First-principles data

With HSE06, we obtain for VLi3Cl6 in C2 a calculated least direct gap of 2.99 eV. With r2SCAN, we obtain for MnZr2Si2 in C2/m an energy of formation of -0.81 eV/atom. Calculations on phenakite-type lithium selenate with r2SCAN yield a calculated band gap of 4.93 eV. As measured, MnF2 (P42/mnm) has a density of 3.98 g/cm³ (given as specific gravity). As measured, MnF2 (rutile, P42/mnm) has a shear modulus of 31.65 GPa (300 K, Hill average of single-crystal constants, pulse ultrasonic), a Poisson's ratio of 0.346 (298 K, Hill average from single-crystal elastic constants, ultrasonic pulse) and a bulk modulus of 88.47 GPa (300 K, isothermal, Hill average of single-crystal constants, pulse ultrasonic). With r2SCAN+U, we obtain for α-PbCl2-type manganese difluoride a shear modulus of 29.3 GPa, a Young's modulus of 78.9 GPa, a Poisson ratio of 0.34, a density of 4.78 g/cm³, a hydrostatic bulk modulus of 78.8 GPa and a universal anisotropy index of 1.2. With r2SCAN, we obtain for Ga3Ru2Ca in Cmcm a volume of 18.0 Å³/atom. Calculations on the Fe-vacancy pair (Fe_Ga–Va_Ga) in GaN (gallium(III) nitride) with HSE06 yield a transition level above valence band (+1/0) of 0.72 eV, a transition level below conduction band (+1/0) of 2.48 eV, a transition level above valence band (0/-1) of 1.43 eV, a transition level below conduction band (0/-1) of 1.76 eV, a transition level above valence band (-1/-2) of 1.83 eV and a transition level below conduction band (-1/-2) of 1.37 eV. Calculations on Au3PdLa2As4 in P-4m2 with r2SCAN yield a states at Fermi level with spin-orbit coupling of 0.31 per eV per atom. Calculations on GaIr5Y2B2 in P4/mbm with r2SCAN yield an absorption of a small sphere in water (400 to 700 nm) of 11 μm²/μm³ and an absorption of a small sphere in water (700 to 1350 nm) of 4.7 μm²/μm³. With r2SCAN, we obtain for InBi2CaO6 in R3 an electron density of states mass of 2.3 m_e, an effective density of conduction states at 300 K of 8.6e+19 per cm³, a distance to the next conduction band of its spin of 3.21 eV, a distance to the conduction bottom of the other spin of 3.09 eV, a hole mass of 3.7 m_e and a hole density of states mass of 2.7 m_e. With r2SCAN, we obtain for AlHf3B4 in Pmmm a mean Bader basin volume (Hf) of 12.8 Å³, a mean Bader basin volume (Al) of 14.4 Å³ and a mean Bader basin volume (B) of 10.6 Å³. With HSE06, we obtain for La2Sc4As2S in Cm a density of states within about 0.2 eV of the Fermi level of 0.609 states/eV per atom. Calculations on PbMn3 in P4mm (using the Mn3Sn cell parameters) with HSE06 yield a calculated band gap of 0.00 eV. With r2SCAN, we obtain for In2PdRu in P4/mmm an energy of formation of -0.32 eV/atom. With PBEsol, with HSE06's band energies, we obtain for Cs3Ag3As2 in R-3m an acoustic phonons' share of the holes' resistance, to the nearest 5% of 5 %, a momentum relaxation time of holes of 4 fs, a hole mobility along c, where the crystal is tetragonal, trigonal or hexagonal of 5 cm²/(V s), a hole mobility from full matrix elements, along the best axis of 5 cm²/(V s), a size of the Seebeck coefficient with 10¹⁸ holes per cm³, by that model of 620 μV/K and a holes' density-of-states mass on HSE06's bands of 4.27 mₑ. Calculations on ZnCaSrP2 in Cmc2_1 with r2SCAN yield an elastic constant (C44) of 25.7 GPa, an elastic constant (C55) of 37.3 GPa and an elastic constant (C66) of 37.1 GPa. With r2SCAN, we obtain for Au2GeSSe2 in Cmc2_1 an energy of formation of -0.18 eV/atom. Calculations on ScYO2Te in P2_1/m with r2SCAN yield a nearest neighbours (Sc–O) of 2.05 Å, a nearest neighbours (Y–O) of 2.23 Å and a nearest neighbours (Sc–Te) of 3.00 Å. Calculations on Ca3Si2O7 (tricalcium disilicate) in Ima2 with r2SCAN+U, scaled to measurement yield an energy of Mn²⁺'s emission from r2SCAN+U of 2.12 eV. When Ta2O5 (Pmmm) at ambient pressure is measured, the volume is 12.73 Å³/atom (diffraction). Calculations on Ta2O5 (tantala) in Cmmm (under an applied pressure of 9 GPa) with r2SCAN yield a volume of 13.3 Å³/atom. Calculations on Cr4CP2 in P-62m with r2SCAN yield an energy of formation of -0.32 eV/atom. With mBEEF, we obtain for KN3 in R-3m a mean electron mass of 0.98 m_e. Calculations on AlGaAu2Ca in P4/nmm with r2SCAN yield a volume of 20.2 Å³/atom. With r2SCAN shifted to the HSE06 gap with spin–orbit coupling, we obtain for ZrTe5 (zirconium pentatelluride) in Cm a refractive index at long wavelengths of 4.90, an electronic permittivity of 24.0, a refractive index at 589 nm of 3.63, a birefringence at long wavelengths of 2.506, a birefringence at 589 nm of 0.388 and an onset of direct absorption at 1 per μm of 0.62 eV. Calculations on Al3CuY2 in P6_3/mmc with r2SCAN yield an energy of formation of -0.50 eV/atom.